1T-PdTe2: theory against experiment

Heat capacity at 300 K. Experiment gives 76.6 J/(mol K) (heat capacity, merenskyite, 298.15 K) and 18.31 cal/(mol K) (heat capacity, 298 K). Calculations give 74.73 J/(K mol PdTe2) with DFT (PBEsol), 74.7 J/(K mol PdTe2) with r2SCAN+rVV10 and 74.16 J/(K mol PdTe2) with PET-OMAD-S (machine-learned potential).

Lattice constant a. Measurements give 4.037 Å (Cd(OH)2 type, 293 K, X-ray powder diffraction), 4.04 Å (hexagonal), 4.024 Å (113 K, diffraction) and 4.037 Å (X-ray diffraction). Calculations give 4.047 Å with SCAN, 4.053 Å with vdW-DF-cx, 4.01 Å with DFT-LDA, 4.068 Å with r2SCAN meta-GGA, 4.05 Å with PBE0, 4.081 Å with r2SCAN-L, 4.038 Å with OFR2, 4.138 Å with BEEF-vdW, 4.043 Å with AM05, 4.065 Å with HSE06 hybrid DFT, 4.047 Å with r2SCAN+D3, 4.047 Å with r2SCAN+D3(BJ), 4.039 Å with DFT (PBEsol) and 4.098 Å with DFT (PBE).

Electron-phonon coupling. In the lab it is 0.59 (polycrystal, by McMillan's formula, McMillan formula with mu* = 0.13) and 0.572 (by McMillan's formula, McMillan equation). Calculations give 0.52 with PBEsol + SOC, 0.56 with r2SCAN meta-GGA, 0.55 with Eliashberg theory (on r2SCAN's linear response, with PBEsol's spin-orbit correction) and 0.534 with DFT (PBEsol).

Entropy at 300 K. In the lab it is 30.25 cal/(mol K) (standard entropy, 298 K) and 126.6 J/(mol K) (standard entropy, merenskyite, 298.15 K). Calculations give 124.9 J/(K mol PdTe2) with DFT (PBEsol) and 125.4 J/(K mol PdTe2) with PET-OMAD-S (machine-learned potential).

Formation energy. Measurements give -75.75 kJ/mol, or -0.2617 eV/atom (formation enthalpy, 298.15 K, solution calorimetry). Calculations give -0.37 eV/atom with PBE0, -0.262 eV/atom with B3LYP, -0.368 eV/atom with MACE-MPA-0 (machine-learned potential), -0.344 eV/atom with vdW-DF-cx, -0.359 eV/atom with r2SCAN0, -0.368 eV/atom with DFT (PBEsol), -0.279 eV/atom with RPBE, -0.328 eV/atom with DFT (PBE), -0.308 eV/atom with r2SCAN-L, -0.378 eV/atom with DFT-LDA, -0.334 eV/atom with r2SCAN meta-GGA, -0.363 eV/atom with OFR2, -0.391 eV/atom with HSE06 hybrid DFT and -0.401 eV/atom with MS2.

Plasma energy. Measurements give 4.5 eV (roughly, in the basal plane, at a low temperature, from the optical conductivity's spectral weight, on a single crystal). Calculations give 5.705 eV with vdW-DF-cx, 5.804 eV with WC, 5.559 eV with rev-vdW-DF2, 5.6 eV with r2SCAN, from the Fermi surface, 4.96 eV with the bands' velocities (r2SCAN, with PBEsol's spin-orbit correction), 5.54 eV with r2SCAN+rVV10, from the Fermi surface, 5.345 eV with DFT (PBE), 5.64 eV with r2SCAN, from the optical spectrum, 5.76 eV with DFT (PBEsol), 5.3 eV with PBEsol + SOC, 5.67 eV with PBEsol, from the Fermi surface, 5.331 eV with r2SCAN meta-GGA, 5.98 eV with PBE+D3(BJ) and 5.907 eV with DFT-LDA.

Volume. Experiment gives 23.90 Å³/atom (113 K, diffraction). Calculations give 24.72 Å³/atom with rev-vdW-DF2, 25.21 Å³/atom with rSCAN, 25.06 Å³/atom with r2SCAN meta-GGA, 25.37 Å³/atom with PET-OMat-S (machine-learned potential), 24.08 Å³/atom with AM05, 25.12 Å³/atom with PW91, 23.45 Å³/atom with DFT-LDA, 26.16 Å³/atom with BEEF-vdW, 22.79 Å³/atom with HSE06+D3(BJ), 24.17 Å³/atom with OFR2, 24.68 Å³/atom with PBE0, 23.9 Å³/atom with DFT (PBEsol), 24.44 Å³/atom with HSE06 hybrid DFT and 24.45 Å³/atom with r2SCAN+D3(BJ)+SOC.